DFT results

CaO (P6₃/mmc, #194) / DFT (r2SCAN) / mean lattice thermal conductivity at 300 K 18.37 W/(m K) / lattice thermal conductivity across the c axis at 300 K 17.88 W/(m K) / lattice thermal conductivity along the c axis at 300 K 19.36 W/(m K) / mean lattice thermal conductivity at 300 K with a single isotope of each element 18.94 W/(m K); vs experimental value: CaO (Fm-3m): thermal conductivity = 14 W/(m K) (ceramic, pore-free), thermal conductivity = 27 W/(m K) (300 K)
MgGa2O4 (R3m) / DFT (r2SCAN) (remark: doubtful) / mean lattice thermal conductivity at 300 K 19.26 W/(m K) / lattice thermal conductivity across the c axis at 300 K 19.30 W/(m K) / mean lattice thermal conductivity at 300 K with a single isotope of each element 19.43 W/(m K); vs experimental value: MgGa2O4 (spinel, Fd-3m): thermal conductivity = 16.26 W/(m K) (single crystal, 298 K)